DFT results

rock-salt RbI by DFT (PBEsol) => mean linear thermal expansion coefficient at 300 K 41.22 10⁻⁶/K, mean Grüneisen parameter at 300 K 1.615, heat capacity at constant pressure at 300 K 52.52 J/(mol K), entropy at 298.15 K 118.20 J/(mol K) [observed: linear thermal expansion coefficient = 42 10⁻⁶/K (300 K), Grüneisen parameter = 1.41 (298.15 K, thermodynamic), heat capacity = 53.18 J/(mol K) (298 K), standard entropy = 118 J/(mol K) (cubic, 298 K)]
SrCa3Zn2N4 in Amm2 by DFT (PBEsol) => mean linear thermal expansion coefficient at 300 K 11.28 10⁻⁶/K, mean Grüneisen parameter at 300 K 1.286, heat capacity at constant pressure at 300 K 213.8 J/(mol K), entropy at 298.15 K 248.0 J/(mol K)
zinc-blende GaP by PET-OMAD-S (machine-learned potential) => mean linear thermal expansion coefficient at 300 K 4.856 10⁻⁶/K, mean Grüneisen parameter at 300 K 0.631, heat capacity at constant pressure at 300 K 44.02 J/(mol K), entropy at 298.15 K 54.14 J/(mol K) [observed: linear thermal expansion coefficient = 4.65 10⁻⁶/K (300 K), Grüneisen parameter = 0.76 (high-temperature value, thermal expansion), heat capacity = 43.64 J/(mol K), standard entropy = 50.5 J/(mol K) (298.15 K, adiabatic calorimetry)]
hexagonal VB2 by DFT (PBEsol) => mean linear thermal expansion coefficient at 300 K 5.380 10⁻⁶/K, mean Grüneisen parameter at 300 K 1.465, heat capacity at constant pressure at 300 K 45.57 J/(mol K), entropy at 298.15 K 30.69 J/(mol K) [observed: linear thermal expansion coefficient = 7.6 10⁻⁶/K (300 to 1300 K), heat capacity = 48.6 J/(mol K) (hexagonal), standard entropy = 7.2 cal/(mol K) (298 K)]
Si7Ge in P-43m by DFT (PBEsol) => mean linear thermal expansion coefficient at 300 K 2.837 10⁻⁶/K, mean Grüneisen parameter at 300 K 0.465, heat capacity at constant pressure at 300 K 163.12 J/(mol K), entropy at 298.15 K 168.24 J/(mol K)
ZnCdS2 in P-4m2 by DFT (PBEsol) => mean linear thermal expansion coefficient at 300 K 5.401 10⁻⁶/K, mean Grüneisen parameter at 300 K 0.653, heat capacity at constant pressure at 300 K 91.64 J/(mol K), entropy at 298.15 K 131.36 J/(mol K)
NaH in Fm-3m by DFT (PBE) (remark: doubtful) => mean linear thermal expansion coefficient at 300 K 37.31 10⁻⁶/K, mean Grüneisen parameter at 300 K 1.286, heat capacity at constant pressure at 300 K 36.12 J/(mol K), entropy at 298.15 K 39.00 J/(mol K) [observed: linear thermal expansion coefficient = 64 10⁻⁶/K (295 K, quoted from Handbook of Physical Quantities), heat capacity = 36.4 J/(mol K) (298.15 K, evaluated compilation), standard entropy = 40 J/(mol K) (cubic, 298 K)]
L12 Pd3Pt by PET-OMAD-S (machine-learned potential) => mean linear thermal expansion coefficient at 300 K 11.40 10⁻⁶/K, mean Grüneisen parameter at 300 K 2.780, heat capacity at constant pressure at 300 K 98.16 J/(mol K), entropy at 298.15 K 143.92 J/(mol K)
B1 LiCl by DFT (PBEsol) => mean linear thermal expansion coefficient at 300 K 40.92 10⁻⁶/K, mean Grüneisen parameter at 300 K 1.853, heat capacity at constant pressure at 300 K 48.98 J/(mol K), entropy at 298.15 K 57.48 J/(mol K) [observed: linear thermal expansion coefficient = 43.8 10⁻⁶/K (300 K), Grüneisen parameter = 1.69 (NaCl structure, 298 K, thermodynamic), heat capacity = 47.99 J/(mol K) (298 K), standard entropy = 59.33 J/(mol K) (298.15 K)]
VW3 in Fm-3m by PET-OMAD-S (machine-learned potential) => mean linear thermal expansion coefficient at 300 K 5.273 10⁻⁶/K, mean Grüneisen parameter at 300 K 1.630, heat capacity at constant pressure at 300 K 94.08 J/(mol K), entropy at 298.15 K 123.80 J/(mol K)
Lu3TiH8 in Pm-3m by DFT (PBEsol) => mean linear thermal expansion coefficient at 300 K 5.746 10⁻⁶/K, mean Grüneisen parameter at 300 K 1.006, heat capacity at constant pressure at 300 K 124.8 J/(mol K), entropy at 298.15 K 157.2 J/(mol K)
body-centered cubic Nb by DFT (PBEsol) => mean linear thermal expansion coefficient at 300 K 7.320 10⁻⁶/K, mean Grüneisen parameter at 300 K 1.713, heat capacity at constant pressure at 300 K 25.07 J/(mol K), entropy at 298.15 K 35.56 J/(mol K) [observed: linear thermal expansion coefficient = 7.1 10⁻⁶/K (bcc, 291 to 373 K), Grüneisen parameter = 1.59 (298 K, ultrasonic bulk modulus with handbook expansion and heat capacity), heat capacity = 24.5 J/(mol K) (298 K), standard entropy = 36.5 J/(mol K) (bcc, 298 K, uncertain)]
NaI in Fm-3m by DFT (PBE) => mean linear thermal expansion coefficient at 300 K 46.51 10⁻⁶/K, mean Grüneisen parameter at 300 K 1.809, heat capacity at constant pressure at 300 K 52.82 J/(mol K), entropy at 298.15 K 101.18 J/(mol K) [observed: linear thermal expansion coefficient = 45 10⁻⁶/K (300 K), Grüneisen parameter = 1.66 (NaCl structure, 298 K, thermodynamic), heat capacity = 52.1 J/(mol K) (298 K), standard entropy = 98.5 J/(mol K) (298 K)]
defect chalcopyrite HgGa2S4 in I-4 by DFT (PBEsol) => mean linear thermal expansion coefficient at 300 K 8.736 10⁻⁶/K, mean Grüneisen parameter at 300 K 0.637, heat capacity at constant pressure at 300 K 158.69 J/(mol K), entropy at 298.15 K 225.40 J/(mol K)
rock-salt SrS in Fm-3m by DFT-LDA => mean linear thermal expansion coefficient at 300 K 12.26 10⁻⁶/K, mean Grüneisen parameter at 300 K 1.422, heat capacity at constant pressure at 300 K 47.82 J/(mol K), entropy at 298.15 K 66.24 J/(mol K) [observed: linear thermal expansion coefficient = 14 10⁻⁶/K (rock salt, 298 K), heat capacity = 48.6 J/(mol K) (cubic), standard entropy = 68.2 J/(mol K) (cubic, 298 K)]
CaLa3 in Pm-3m by DFT (PBEsol) => mean linear thermal expansion coefficient at 300 K 9.847 10⁻⁶/K, mean Grüneisen parameter at 300 K 0.646, heat capacity at constant pressure at 300 K 103.04 J/(mol K), entropy at 298.15 K 210.96 J/(mol K)
B2 MgTl by PET-OMAD-S (machine-learned potential) => mean linear thermal expansion coefficient at 300 K 28.60 10⁻⁶/K, mean Grüneisen parameter at 300 K 1.911, heat capacity at constant pressure at 300 K 51.04 J/(mol K), entropy at 298.15 K 95.72 J/(mol K)
Zn2SO in P-4m2 by PET-OMAD-S (machine-learned potential) => mean linear thermal expansion coefficient at 300 K 5.410 10⁻⁶/K, mean Grüneisen parameter at 300 K 0.689, heat capacity at constant pressure at 300 K 86.72 J/(mol K), entropy at 298.15 K 106.00 J/(mol K)
rock-salt MgS in Fm-3m by PET-OMAD-S (machine-learned potential) => mean linear thermal expansion coefficient at 300 K 19.52 10⁻⁶/K, mean Grüneisen parameter at 300 K 1.952, heat capacity at constant pressure at 300 K 46.66 J/(mol K), entropy at 298.15 K 50.82 J/(mol K) [observed: linear thermal expansion coefficient = 14.6 10⁻⁶/K (cubic), heat capacity = 45.6 J/(mol K) (298.15 K, evaluated compilation), standard entropy = 50.33 J/(mol K) (298.15 K)]
cubic VFeSb by PET-OMAD-S (machine-learned potential) => mean linear thermal expansion coefficient at 300 K 9.105 10⁻⁶/K, mean Grüneisen parameter at 300 K 1.903, heat capacity at constant pressure at 300 K 69.15 J/(mol K), entropy at 298.15 K 84.36 J/(mol K)
B2 HfRu by PET-OMAD-S (machine-learned potential) => mean linear thermal expansion coefficient at 300 K 6.723 10⁻⁶/K, mean Grüneisen parameter at 300 K 1.656, heat capacity at constant pressure at 300 K 47.98 J/(mol K), entropy at 298.15 K 68.00 J/(mol K)
Pd in Fm-3m by PET-OMAD-S (machine-learned potential) => mean linear thermal expansion coefficient at 300 K 13.02 10⁻⁶/K, mean Grüneisen parameter at 300 K 2.955, heat capacity at constant pressure at 300 K 24.65 J/(mol K), entropy at 298.15 K 35.52 J/(mol K) [observed: linear thermal expansion coefficient = 11.76 10⁻⁶/K (273 to 373 K), Grüneisen parameter = 2.23 (fcc), heat capacity = 26 J/(mol K) (298.15 K, evaluated compilation), standard entropy = 8.9 cal/(mol K) (298 K)]
IrRh3 in Pm-3m by DFT (PBEsol) => mean linear thermal expansion coefficient at 300 K 7.194 10⁻⁶/K, mean Grüneisen parameter at 300 K 2.341, heat capacity at constant pressure at 300 K 98.84 J/(mol K), entropy at 298.15 K 126.92 J/(mol K)
BaSrAl8 in Cmmm by PET-OMAD-S (machine-learned potential) => mean linear thermal expansion coefficient at 300 K 19.25 10⁻⁶/K, mean Grüneisen parameter at 300 K 1.712, heat capacity at constant pressure at 300 K 236.7 J/(mol K), entropy at 298.15 K 313.9 J/(mol K)